Measured properties

compound & method & unit cell volume \\
\hline
Rb2MnF6 (Fm-3m, 36 atoms per cell, powder, Debye-Scherrer X-ray diffraction) & experiment & 608.9 Å³, or 16.91 Å³ per atom \\
Ba2ScRuO6 (Fm-3m, 40 atoms per cell, powder, combined neutron and synchrotron X-ray Rietveld refinement) & experiment & 535.6 Å³, or 13.39 Å³ per atom \\
CdS (F-43m, Z = 4) & experiment & 196.9 Å³, or 24.62 Å³ per atom \\
K2Mn2(BeF4)3 (langbeinite type, P213, 76 atoms per cell, X-ray powder diffraction) & experiment & 1031 Å³, or 13.56 Å³ per atom \\
C17H22O5S (P1, 45 atoms per cell, 100 K, diffraction) & experiment & 410 Å³, or 9.11 Å³ per atom \\
SiP2 (pyrite, Pa-3, Z = 4) & experiment & 185.6 Å³, or 15.47 Å³ per atom \\
NdOCl (PbFCl type, P4/nmm, Z = 2) & experiment & 109.5 Å³, or 18.25 Å³ per atom \\
YIn3 (Pm-3m, Z = 1, diffraction) & experiment & 97.34 Å³, or 24.33 Å³ per atom \\
CdP2O6 (C2/c, Z = 8, 296 K, diffraction) & experiment & 965.6 Å³, or 13.41 Å³ per atom \\
SrCdSiS4 (orthorhombic layered, Ama2, Z = 4, single crystal, 293 K, Ama2 setting, single-crystal XRD) & experiment & 665.1 Å³, or 23.75 Å³ per atom \\
Ti2SC (MAX phase, P63/mmc, Z = 2) & experiment & 100.1 Å³, or 12.52 Å³ per atom \\
Ti3O (P312, 24 atoms per cell, cell quoted from ICSD entry 36055) & experiment & 327.6 Å³, or 13.65 Å³ per atom \\